* Mg2Si2AsP3 (space group C2), Si vacancy defect: HSE transition level above valence band (+2/+1) 0.73 eV, transition level below conduction band (+2/+1) 1.20 eV, transition level above valence band (+1/0) 0.80 eV, transition level below conduction band (+1/0) 1.13 eV, transition level above valence band (0/-2) 1.91 eV, transition level below conduction band (0/-2) 0.02 eV
* C12H17NO3 (space group P-1): r2SCAN + SOC valence spin splitting 0.00 meV, valence spin splitting coefficient α 0.00 eV Å, conduction spin splitting 0.00 meV, conduction spin splitting coefficient α 0.00 eV Å
* GeB4O7 (space group Pmn21), CB electrons: HSE06 + SOC highest power factor over relaxation time (300 K) 3.8 ×10¹⁰ W/(m K² s), highest power factor over relaxation time (600 K) 9.9 ×10¹⁰ W/(m K² s), highest power factor over relaxation time (900 K) 16 ×10¹⁰ W/(m K² s)
* Pd2Si(10-10) (P-62m) on Ca(110) (Fm-3m), lattice match 3: r2SCAN+rVV10 shortest distance across 2.78 Å, contact potential 1.79 eV
* Ca2BiF (space group P21/c), Te on Bi's site, in the growth that favours it most: r2SCAN+rVV10 with HSE06 band edges (remark: further charges may be stable) formation energy with Fermi level in mid gap 0.23 eV
* SnSb4Te7 (space group P-3m1): r2SCAN+rVV10 volume 32.8 Å³ per atom
* Al7Sb9 (space group F-43m): r2SCAN+rVV10 energy of formation -0.11 eV per atom
* chalcopyrite CuGaSe2 (space group I-42d): HSE calculated least direct gap 1.35 eV, calculated band gap with spin-orbit coupling 1.32 eV [expt.: band gap = 1.67 eV (chalcopyrite), band gap = 1.65 eV (optical absorption)]
* CaCoN (space group P42/mmc): r²SCAN volume 14.9 Å³ per atom
* Pu3F8 (space group Pm-3m): r2SCAN+U sizes of spin moments (with spin-orbit coupling, Pu) 4.60 μB, net spin moment (with spin-orbit coupling) 15.59 μB per formula unit
* Sc4Mg3Al (space group R-3m): r²SCAN calculated band gap 0.00 eV
* Li2SrCdCl6 (space group C2/c): r2SCAN + SOC valence spin splitting 0.00 meV, valence spin splitting coefficient α 0.00 eV Å, conduction spin splitting 0.00 meV, conduction spin splitting coefficient α 0.00 eV Å
* C10H10N4 (space group P-1): r2SCAN+rVV10 shear modulus 6.6 GPa, Young's modulus 17.0 GPa, Poisson ratio 0.29, density 1.45 g/cm³, hydrostatic bulk modulus 12.6 GPa, universal anisotropy index 5.0
* C8H2O4F4·2H2O (space group P21/c): r2SCAN+rVV10 electron mass (along c) 2.3 m_e, electron mass (along b) 35 m_e
* Nd3NiGaS7 (space group P63): r²SCAN mean electron mass 5.00 electron masses
* Ca2BiGaO6 (space group P21/c), CB electrons: HSE06 + SOC Seebeck coefficient at 300 K (doping 1e+18 per cm³) -409 μV/K, Seebeck coefficient at 300 K (doping 1e+19 per cm³) -218 μV/K, Seebeck coefficient at 300 K (doping 1e+20 per cm³) -73 μV/K